Calculated properties

## film of MgV$_2$O$_6$(001) on trigonal La$_2$O$_3$(0001)
r²SCAN+rVV10 with HSE06 band edges results
valence offset (film less substrate): -0.549 eV
conduction offset (film less substrate): -1.84 eV

## LaPdZn (Pnma), +1% uniaxial strain along [001]
DFT (r2SCAN) results
volume: 21.6 Å³ per atom

## Hf$_2$SnS$_5$Se (P3m1), +1.5% biaxial strain in the (0001) plane
HSE06+D3 results
strain normal to the (0001) plane: -0.726 %

## amorphous Co$_{52}$Cr$_{20}$B$_{28}$
DFT (r2SCAN) results
remark: a learned potential made the glass
density: 7.566 g/cm³
mean coordination: 11.867
mean bond length: 2.392 Å
formation energy: 0.046 eV/atom

## MnPtGa (F-43m)
DFT (r2SCAN) results
largest atomic moment: 3.99 μB
magnetisation: 0.00 T
size of the spin polarisation at Fermi level: 0.00 %
lead of parallel spins over the best other order: -134 meV per magnetic atom
experimental value: saturation moment per atom = 1.06 μB (C1_b half-Heusler)

## ScZrFe$_2$Si$_2$C (Cm)
DFT (r2SCAN) results
log moment slope with log volume: 19.7
hydrostatic bulk modulus: 122 GPa

## AlIr$_2$Sn$_2$ (P-3m1)
DFT-PBEsol results
lowest optical phonon at the zone centre (negative if imaginary): 87.39 cm⁻¹
resistivity from phonons at 300 K (in the basal plane): 11.03 μΩ cm
resistivity from phonons at 300 K (along c): 26.25 μΩ cm
electron-phonon coupling constant λ: 0.245
electrons' mean free path at 300 K: 15.59 nm

## film of monoclinic Al$_2$O$_3$(100) on SrTiO$_3$(110), lattice match 2
r²SCAN+rVV10 with HSE06 band edges results
valence offset (film less substrate): 0.404 eV
conduction offset (film less substrate): 3.71 eV

## Ag$_2$GeS$_3$ (Cmc2$_1$), -1.2% uniaxial strain along [010]
hybrid DFT (HSE06) results
lattice constant a: 12.02 Å
lattice constant b: 6.972 Å
lattice constant c: 6.460 Å
density: 4.720 g/cm³
mean distance to the nearest neighbour: 2.309 Å
shortest distance from Ag to its first shell of neighbours: 2.535 Å
experimental value: Ag2GeS3 (Cmc21): a = 11.791, b = 7.079, c = 6.344 Å (diffraction, on the paper's own axes); unstrained Ag2GeS3 (orthorhombic, Cmc21): density = 4.82 g/cm³ (experimental)

## Rb$_3$Ce$_2$SnS$_6$ (C2/m)
r²SCAN+rVV10 results
nearest neighbours (Ce–S): 2.80 Å
nearest neighbours (Sn–S): 2.91 Å
nearest neighbours (Rb–S): 3.27 Å

## NiRh$_4$ZnIn$_2$ (P4/mmm)
DFT (r2SCAN) results
log moment slope with log volume: 0.57
hydrostatic bulk modulus: 187 GPa

## ScZrW$_4$ (F-43m), -0.75% biaxial strain in the (111) plane
DFT (r2SCAN) results
lowest optical phonon at the zone centre (negative if imaginary): 135.2 cm⁻¹

## Ag$_2$SiF$_6$ (C2/m)
DFT (r2SCAN) results
highest polar longitudinal frequency: 794 cm-1

## FeRuSi$_2$ (P2$_1$)
DFT (r2SCAN) results
magnetic moment: 0.00 μB per atom

## HfPtCu2 (P4/mmm)
DFT-PBEsol results
lowest optical phonon at the zone centre (negative if imaginary): 88.40 cm⁻¹

## Hf$_2$ZrFe (Cmc2$_1$)
SG4 results
density of states within about 0.4 eV of the Fermi level: 1.218 states/eV per atom

## La$_5$Au(110) slab (P4/mmm), 5.3 Å film
SevenNet-0 (machine-learned potential) results
surface energy: 0.38 J/m²

## Sr4Fe4O11 (Cmmm), (310) surface
DFT (r2SCAN) results
remark: may be polar
surface energy: 1.19 J/m²

## Hg$_3$STe$_2$(100) slab (Imm2), 6.7 Å film
r²SCAN+D4 results
surface energy: 0.26 J/m²

## LiIrSn$_2$ (Cmcm)
PET-OMat-S (machine-learned potential) results
remark: doubtful: it relaxed to a cell whose proportions differ from the given one's by over 8%
volume: 20.4 Å³ per atom

## CsYFe2Cl8 (P-1)
r²SCAN+U+rVV10 results
hole mass (at 18° from the normal to the ac plane): 9.9 m_e
hole mass (at 15° from a): 25 m_e

## C14H12N2O4 (P-1)
r²SCAN+rVV10 results
mean Bader charge (C): 0.39 e
mean Bader charge (H): 0.17 e
mean Bader charge (O): -1.24 e
mean Bader charge (N): -1.28 e

## BPH$_6$ (Pmn2$_1$)
r²SCAN+rVV10 results
density: 0.97 g/cm³
energy above competing phases: 45 meV/atom
cohesive energy: 3.07 eV/atom

## La$_2$SeSF$_2$ (P4mm), at 300 K
DFT (r2SCAN) results
lattice thermal conductivity within one 100 nm grain (a): 2.7 W/(m K)
lattice thermal conductivity within one 100 nm grain (b): 2.7 W/(m K)
lattice thermal conductivity within one 100 nm grain (c): 2.2 W/(m K)